Measured properties

Fe4N (cubic, P-43m, Z = 1) by measurement -> cell volume V 54.66 Å³
C2H9B5N (C2/c, 136 atoms per cell, 95 K, diffraction) by measurement -> cell volume V 1210 Å³
MnKP3O9 (benitoite type, P-6c2, 28 atoms per cell) by measurement -> cell volume V 385.5 Å³
V3Si (A15, Cr3Si type, Pm-3n, Z = 2) by measurement -> cell volume V 104.5 Å³
BaLu2Te4 (Pnma, Z = 4, 293 K, diffraction) by measurement -> cell volume V 945.8 Å³
NaGdRe4H8O20 (P-4n2, Z = 2, diffraction) by measurement -> cell volume V 892.6 Å³
K2PtCl4 (P4/mmm, Z = 1, diffraction) by measurement -> cell volume V 201.8 Å³
ThNi2Si2 (I4/mmm, 10 atoms per cell, diffraction) by measurement -> cell volume V 158.7 Å³
LuAl3 (Pm-3m, 4 atoms per cell) by measurement -> cell volume V 73.35 Å³
Gd3Sn7 (Cmmm, Z = 2, diffraction) by measurement -> cell volume V 518.2 Å³
H2Nb (CaF2 type, Fm-3m, Z = 4) by measurement -> cell volume V 94.2 Å³
KNbO3 (cubic perovskite, Pm-3m, 5 atoms per cell, 783 K) by measurement -> cell volume V 65.22 Å³
AuGa2 (fluorite, Fm-3m, Z = 4) by measurement -> cell volume V 222.9 Å³
Cs2PaF7 (C2/c, 40 atoms per cell, 100 K, diffraction) by measurement -> cell volume V 722.9 Å³
La2O3 (cubic, Ia-3, 80 atoms per cell, X-ray powder diffraction) by measurement -> cell volume V 1487 Å³
Ce4GaSbS9 (Aea2, 120 atoms per cell, 293 K, diffraction) by measurement -> cell volume V 2861 Å³
K2TeOF4 (Cmcm, 32 atoms per cell, diffraction) by measurement -> cell volume V 574.3 Å³
ErNi2Ge2 (I4/mmm, 10 atoms per cell, powder XRD) by measurement -> cell volume V 157.7 Å³
Ge (diamond cubic (cF8-C), Fd-3m, 8 atoms per cell, secondary phase in Er-Li-Ge alloy, powder X-ray diffraction) by measurement -> cell volume V 181 Å³
LiSrN (P42/mmc, 6 atoms per cell) by measurement -> cell volume V 109.1 Å³
Co6Te3Cl2O12 (P42/mbc, 92 atoms per cell, diffraction) by measurement -> cell volume V 1306 Å³
Mg2Th (C15 Cu2Mg type, Fd-3m, 24 atoms per cell, high-temperature phase) by measurement -> cell volume V 629.4 Å³
YbNi2Sn (Fm-3m, 16 atoms per cell, diffraction) by measurement -> cell volume V 256.7 Å³
Rb2PdI2Br4 (I4/mmm, 18 atoms per cell, diffraction) by measurement -> cell volume V 638.2 Å³
CsAg3S2 (C2/m, 24 atoms per cell, diffraction) by measurement -> cell volume V 578.3 Å³
UAl2 (MgCu2 type (C15), Fd-3m, 24 atoms per cell) by measurement -> cell volume V 467.3 Å³
La2CuO4 (Fmmm, 28 atoms per cell, diffraction) by measurement -> cell volume V 382.2 Å³
LaP3O9 (C2221, Z = 4, diffraction) by measurement -> cell volume V 723 Å³
CrCuS2 (R3m, hexagonal axes, Z = 3, diffraction) by measurement -> cell volume V 196.2 Å³
La2O3 (Ia-3, Z = 16) by measurement -> cell volume V 1489 Å³
GaAs (cubic zinc blende, F-43m, 8 atoms per cell, XRD peak at bulk reference position) by measurement -> cell volume V 180.6 Å³
C4H4NO2 (P-1, 22 atoms per cell, 120 K, diffraction) by measurement -> cell volume V 214.8 Å³